Calculated properties

r2SCAN with HSE06 band edges predicts that interstitial O in Mg3TeO6 (R-3) (in the growth that favours it most) has a formation energy (charge +2, Fermi level at VBM) of 1.52 eV, a formation energy (charge +1, Fermi level at VBM) of 2.04 eV, a formation energy (charge 0, Fermi level at VBM) of 3.38 eV, a formation energy (charge -1, Fermi level at VBM) of 7.24 eV and a formation energy (charge -2, Fermi level at VBM) of 10.24 eV. r2SCAN predicts that rhombohedral CdZn5Se6 (R3) has a theoretical band gap of 1.70 eV. Experimentally, CdZn5Se6 (alloy, F-43m) has a band gap of 2.43 eV (295 K, free-exciton photoluminescence). r2SCAN predicts that La3Mg4Ga4 (Immm) has a bulk modulus of 56 GPa. HSE12 predicts that In2Al2PAs3 (P-4m2) (+1% biaxial strain in the (110) plane) has a lowest Γ-point phonon frequency excluding acoustic modes (imaginary reported as negative) of 62.32 cm⁻¹. r2SCAN+rVV10 predicts that tetragonal Rb4MnS4 (P4_2/nmc) has a nearest-neighbour Mn–S distance of 2.20 Å and a nearest-neighbour Rb–S distance of 3.35 Å. WC predicts that the neutral B interstitial (B_i) in tetragonal Y2TaPd9 (P4/mmm) (periodic cell with 24 atoms) has an electronic density of states near the Fermi level (within about 0.4 eV) of 0.558 states/eV per atom. HSE06 gives Ga on Sn's site next to In on Sn's site in rutile SnO2 (P42/mnm) (remark: shallow levels aren't counted) a minimum stable defect charge q of -2 e. PBE0 predicts that Sc on Hf's site next to W on Hf's site in HfZrO4 (Pc) (an ordered alloy) (remark: some electrons of Sc_Hf–W_Hf(-5) may be the host's own; some electrons of W_Hf(-4) may be the host's own) has a binding energy Eb (Sc_Hf′ + W_Hf′′′′ -> (Sc_Hf–W_Hf)′′′′′, positive means attraction) of -0.43 eV. r2SCAN with hybrid band edges gives Be0.9Ga0.1O1.05 on gallium nitride (remark: a learned potential made the glass) a valence-band edge of GaN above that of Be0.9Ga0.1O1.05 of 1.811 eV. HSE06 gives trigonal Ag6Mo2O7ClF3 (P3m1) an optical dielectric constant of 4.06, a n of 2.02, a Δn of 0.047, a reflectance R (hν < Eg) of 0.113 and an αel of 34.2 Å³ per formula unit. r2SCAN + SOC gives cubic ordered Ga0.875Al0.125Sb (F-43m) (remark: The undoped crystal's own electrons and holes change the coefficient by 10 μV/K or more up to 10¹⁸ per cm³ at 600 K and up to 10¹⁹ at 900 K, and the second set's often at heavier doping and lower temperature too. Those values, of which some even have their sign reversed, hang on the gap, and on giving electrons and holes the same relaxation time. r2SCAN usually makes a gap too narrow. HSE06 gives these bands a gap of 0.76 eV) a 300 K conductivity-to-relaxation-time ratio (undoped) of 0.00062 ×10¹⁸ per Ω m s, a 600 K conductivity-to-relaxation-time ratio (undoped) of 0.061 ×10¹⁸ per Ω m s and a 900 K conductivity-to-relaxation-time ratio (undoped) of 0.46 ×10¹⁸ per Ω m s. HSE06 gives a random alloy of La1.5Gd0.5O3 (P-3m1) a theoretical band gap of 5.34 eV. r2SCAN + SOC gives cubic CaPb3 (Pm-3m) (remark: The undoped crystal's own electrons and holes change the coefficient by 10 μV/K or more up to 10²⁰ per cm³ at 300 K, up to 10²¹ at 600 K and up to 10²¹ at 900 K, and the second set's often at heavier doping and lower temperature too. Those values, of which some even have their sign reversed, hang on the overlap, and on giving electrons and holes the same relaxation time. r2SCAN can close a real gap. HSE06 gives these bands no gap) a Seebeck coefficient S of the undoped material at room temperature of -16 μV K⁻¹, a Seebeck coefficient S of the undoped material at 600 K of -27 μV K⁻¹ and a Seebeck coefficient S of the undoped material at 900 K of -23 μV K⁻¹. r2SCAN+rVV10 gives chalcopyrite silver gallium telluride (101) with a C15 MgCu2 (110) overlayer a shortest nearest-neighbour distance across the interface of 2.50 Å and an interface dipole potential of -0.26 eV. DD-r2SCANH predicts that tetragonal B2CTe (I-42d) has a theoretical band gap of 0.90 eV. HSE06 predicts that monoclinic CsSrCdBr5 (C2/c) has a theoretical minimum direct band gap of 4.67 eV, a theoretical Eg^SOC of 4.53 eV and a theoretical min. direct gap (incl. SOC) of 4.53 eV. r2SCAN gives triclinic Sc5P2 (P-1) an E_f of -0.99 eV/atom. HSE06 + SOC gives electrons in the conduction band of monoclinic ThTe3 (P2_1/m) a (PF/τ)_max (300 K) of 21 ×10¹⁰ W/(m K² s), a (PF/τ)_max (600 K) of 55 ×10¹⁰ W/(m K² s) and a (PF/τ)_max (900 K) of 98 ×10¹⁰ W/(m K² s). r2SCAN predicts that monoclinic Ca4HoO(BO3)3 (Cm) (calculated at 300 K) has a phononic part of the thermal conductivity of 1.7 W/(m K), a lattice thermal conductivity κL for 100 nm grains of 1.5 W/(m K), a thermal diffusivity α (lattice only) of 0.72 mm²/s and a heat capacity at constant volume (Cv) of 2.32 MJ/(m³ K). r2SCAN+rVV10 gives triclinic C9H10N6O9Zn (P-1) an energy above the hull (EAH) of 418 meV per atom, a cohesive energy (E_coh) of 4.62 eV/atom and a density of 1.99 g/cm^3. r2SCAN gives monoclinic Co3GaSn5 (C2/m) a bare plasma frequency ωpl of 2.49 eV, a square root of the mean-square Fermi velocity of 4.65 ×10⁵ m/s, a ρλ of 39.9 ×10⁻¹⁶ Ω m², a minimum plasma frequency of 2.14 eV, a maximum Drude plasma frequency of 2.75 eV and a ρ × λ (best axis) of 32.6 ×10⁻¹⁶ Ω m². r2SCAN gives tetragonal Ba2Au5Ga3 (P-4m2) a volume-normalised absorption cross-section of a small spherical particle in water over 400–700 nm of 25 μm²/μm³ and a volume-normalised absorption cross-section of a small spherical particle in water over 700–1350 nm of 4.5 μm²/μm³. r2SCAN+rVV10 gives GeS2 (P-3m1) a V/N of 19.9 Å^3/atom. Experiment gives GeS2 (I-42d) a volume of 22.88 Å³/atom (diffraction). r2SCAN gives Y3RhIr2In2Ge (Amm2) an imaginary part of the dielectric constant due to interband transitions at 3 eV of 15 and an imaginary part of the dielectric constant due to interband transitions at 5 eV of 8.5. r2SCAN gives rhombohedral Hf2Mn3Ge (R-3m) a real part ε1 of the complex permittivity for 633 nm light of -1.2 and an ε2 at 633 nm of 22. r2SCAN predicts that an orthorhombic YCo4Ga(010) slab (Cmmm) has a γ_surf of 1.59 J m-2. r2SCAN predicts that tetragonal Nb2O5 (P4/n) has a G-modulus of 39 GPa and an E of 86 GPa. In the lab, Nb2O5 (P2/m) shows a shear modulus of 58.5 GPa (polycrystal, 295 K, sonic resonance). In the lab, Nb2O5 (phase not stated) shows a Young's modulus of 180 GPa (298 K). HSE06 predicts that orthorhombic AlAsO4 (C222_1) (-3% (001) biaxial strain) has a theoretical band gap of 6.24 eV. PET-OMat-S (machine-learned potential) predicts that Zr2FePd (P4/mmm) (remark: doubtful: it relaxed to a cell whose proportions differ from the given one's by over 8%) has a V/N of 17.3 Å^3/atom. r2SCAN+rVV10 predicts that orthorhombic GeS (calculated at 600 K) has a cubic force at classical thermal amplitudes (% of harmonic) of 25, a percent 4-phonon contribution to τ⁻¹ of heat-carrying phonons of 15 and a wave-like tunneling share of κL in percent of 8. r2SCAN predicts that rhombohedral Nb2V3Mo (R-3m) has a volume-normalised absorption cross-section of a small spherical particle in water over 400–700 nm of 9.2 μm²/μm³ and a volume-normalised absorption cross-section of a small spherical particle in water over 700–1350 nm of 2.6 μm²/μm³. r2SCAN+rVV10 predicts that orthorhombic gadolinium aluminate (100) with a cubic lead selenide (110) overlayer, lattice match 2 has a work of separation W_sep of 0.677 J m-2, a shortest nearest-neighbour distance across the interface of 2.45 Å and an interface dipole potential of 0.0179 eV.